Electron affinity
- hydrogen: 73 kJ/mol
- sodium: 53 kJ/mol